Simulation summary

Ba2Pd6ZnSn [No. 12]; DFT (r2SCAN); interband imaginary permittivity ε″ at 3 eV: 10; interband imaginary permittivity ε″ at 5 eV: 3.8
Ti3TaIn2 [No. 164]; DFT (r2SCAN); main component Vzz of the EFG tensor at Ta: -3.39 ×10²¹ V/m²; Ta quadrupolar asymmetry parameter ηQ: 0.00; Ta NQCC (absolute value): 260 MHz; highest Ta NQR frequency: 55.6 MHz; main component Vzz of the EFG tensor at In: 2.07 ×10²¹ V/m²; In quadrupolar asymmetry parameter ηQ: 0.00
LaGaO3 [Imma]; DFT (r2SCAN); electron Fröhlich parameter αe: 1.72; conduction-band polaron binding energy: 117 meV; electron-polaron mass m_pol: 0.61 m0; average ħω_LO: 67 meV
InBi4 [No. 12]; r2SCAN+rVV10; absorption cross section per particle volume (C_abs/V) for a small sphere immersed in water, 400 to 700 nm: 11 μm²/μm³; absorption cross section per particle volume (C_abs/V) for a small sphere immersed in water, 700 to 1350 nm: 1.9 μm²/μm³
SrMg2H6 [No. 123]; DFT (r2SCAN); energy above hull (E_hull): 2 meV per atom; energy of cohesion: 2.55 eV atom⁻¹; density: 2.07 g/cm3
BaSr2In6O12 [No. 174]; DFT (r2SCAN); square root of the c-axis mean-square displacement (MSD) of Ba at 298 K: 0.092 angstrom; root mean square atomic displacement (Ba, ⊥ c, 298 K): 0.103 angstrom; square root of the c-axis mean-square displacement (MSD) of Sr at 298 K: 0.064 angstrom; root mean square atomic displacement (Sr, ⊥ c, 298 K): 0.078 angstrom; square root of the c-axis mean-square displacement (MSD) of In at 298 K: 0.062 angstrom; root mean square atomic displacement (In, ⊥ c, 298 K): 0.067 angstrom
LaRh2Sn2 [No. 129]; DFT (r2SCAN); main component Vzz of the EFG tensor at La: 4.66 ×10²¹ V/m²; La quadrupolar asymmetry parameter ηQ: 0.00; La NQCC (absolute value): 23.2 MHz; highest La NQR frequency: 4.98 MHz
In4AsP3 [Amm2], As vacancy, in the growth that favours it most; r2SCAN+rVV10 with HSE06 band edges (remark: further charges may be stable); ΔEf(q = +1) with the Fermi energy at the VBM: 1.08 eV; ΔEf(q = 0) with the Fermi energy at the VBM: 1.94 eV; ΔEf(q = -1) with the Fermi energy at the VBM: 2.62 eV; ΔEf(q = -2) with the Fermi energy at the VBM: 4.27 eV
C6H8Cl6Cu2N4 [No. 2], biaxially strained by -0.8% in the (001) plane; r2SCAN+D4 (remark: not the ground state); largest atomic spin magnetic moment: 0.581 Bohr magnetons
Cs2RbMgF6 [No. 225]; hybrid DFT (HSE06); computed smallest direct band-gap energy Eg,dir: 0.71 eV
perovskite CaZrS3 [Pnma], holes; r2SCAN with spin–orbit coupling; (PF/τ)_max (300 K): 9.3 ×10¹⁰ W/(m K² s); (PF/τ)_max (600 K): 24 ×10¹⁰ W/(m K² s); (PF/τ)_max (900 K): 37 ×10¹⁰ W/(m K² s)
RbAs2S4 [P-1]; r2SCAN+rVV10; electron effective mass m*: 0.87 m0
Y3MgIr8 [R3m]; DFT (r2SCAN); reflectance at 450 nm: 69 %; reflectance at 550 nm: 69 %; reflectance at 633 nm: 70 %; reflectance at 650 nm: 69 %
Tl2UOF5 [I4mm]; r2SCAN+rVV10 shifted to the HSE06 gap; refractive index in the long-wavelength limit: 1.76; high-frequency relative permittivity: 3.09; refractive index n (λ = 589 nm): 1.78; static electronic birefringence: 0.062; Δn at 589 nm: 0.065; constringence: 43
cubic TaC(100)/cubic K2O(111); r2SCAN+rVV10; minimum distance across the interface d_min: 3.21 angstrom; interface dipole Δ: 1.61 eV
Zn2Al2S5 [P21], electrons; r2SCAN with spin–orbit coupling; thermopower at 600 K for a doping level of 1e+18 cm⁻³: -463 μV K⁻¹; thermopower at 600 K for a doping level of 1e+19 cm⁻³: -277 μV K⁻¹; thermopower at 600 K for a doping level of 1e+20 cm⁻³: -165 μV K⁻¹
LaMg2SnN [No. 123], 119Sn Mössbauer parameters; DFT (r2SCAN); tin isomer shift referenced to SnO2 or CaSnO3: 1.89 mm/s; tin quadrupole splitting Δ: -1.02 mm/s; main component Vzz of the EFG tensor at Sn: 12.3 ×10²¹ V/m²; Sn quadrupolar asymmetry parameter ηQ: 0.00
Fe5IrB2 [No. 38], (001) face; DFT (r2SCAN); surface energy σ: 2.54 J m-2
normal spinel Mg2SnO4, p-type carriers; r2SCAN with spin–orbit coupling; thermopower at 600 K for a doping level of 1e+18 cm⁻³: 823 μV K⁻¹; thermopower at 600 K for a doping level of 1e+19 cm⁻³: 625 μV K⁻¹; thermopower at 600 K for a doping level of 1e+20 cm⁻³: 427 μV K⁻¹; thermopower at 600 K for a doping level of 1e+21 cm⁻³: 232 μV K⁻¹
Sc5CrRu6 [No. 71]; DFT (r2SCAN); D(EF): 0.60 per eV per atom
AsTeS2 [No. 1], (010) face, outermost layer S, subsurface Te, from the bulk band edges; hybrid DFT (HSE06); surface electron affinity: 3.74 eV
B2 RuAl; DFT (r2SCAN); shear modulus G: 117 GPa; Young's modulus (Y): 299 GPa; vs experiment: shear modulus 106 GPa (polycrystal, experimental column of Table 8), Young's modulus 271 GPa (polycrystal, experimental column of Table 8)
Pd7Ag2 [No. 162], (10-11) face, 10.6 Å thick; DFT (r2SCAN); surface energy σ: 1.64 J m-2
TeSe2 [R-3m], interstitial H, in the growth that favours it most; r2SCAN+rVV10 with HSE06 band edges; ΔEf(q = +1) with the Fermi energy at the VBM: 0.68 eV; ΔEf(q = 0) with the Fermi energy at the VBM: 1.09 eV; ΔEf(q = -1) with the Fermi energy at the VBM: 2.05 eV